ordered Hf0.75Ti0.25O2 (space group C2/m) was studied in DD-RSH-CAM, where its calculated band gap equals 5.45 eV. Within DFT-HSE06, HfY3K3Se8 (space group R-3m) is found to have a calculated band gap of 2.35 eV. Measurements on Al2GaN3 (alloy, P63mc) find a band gap of 4.87 eV (film, optical transmittance and reflectance). Al2GaN3 (space group P-3m1) was studied in SCAN, where its calculated band gap equals 3.51 eV. C16H22Fe3N2O20P4 (space group P-1) was studied in DFT-HSE06, where its calculated band gap equals 1.30 eV. Within DFT-HSE06, Ti2WZr2C5 (space group R3m) (R3m configuration, 12% heteroatomic pairs) is found to have a calculated band gap of 0.00 eV. Within DFT-HSE06, MgZnSe2 (space group Pna21) is found to have a calculated band gap of 3.13 eV. ordered MgHg0.25Cd0.75ZnAs2 (space group I4_1) was studied in DFT-HSE06, where its calculated band gap equals 0.82 eV. ScLi3As2 (space group P-3m1) was studied in DFT-HSE06, where its calculated band gap equals 0.27 eV. In the lab, BaS (rock salt, Fm-3m) shows a band gap of 3.8 eV. BaS (space group P6_3/mmc) was studied in DFT-HSE06, where its calculated band gap equals 2.84 eV. Within DFT-r2SCAN, ordered Ba0.5Sr0.5MgCoGa2 (space group P4/mmm) (superlattice period 2 + 2) is found to have a calculated band gap of 0.00 eV. CuAu2Ti (space group P4/mmm) was studied in DFT-PBEsol, where its calculated band gap equals 0.00 eV. Within DFT-r2SCAN, Ca2Zn3Al5 (space group Ibam) is found to have a calculated band gap of 0.00 eV. Pt2Ni2TiHf2As4 (space group Pm) was studied in DFT-r2SCAN, where its calculated band gap equals 0.00 eV. Within PBE0, alpha-CaB4O7 is found to have a calculated band gap of 8.26 eV. Eu5O10Se2I3 (space group C2/m) was studied in DFT-HSE06, where its calculated band gap equals 0.59 eV. Mg2WO5 (space group Cmcm) was studied in DFT-HSE06, where its calculated band gap equals 3.91 eV.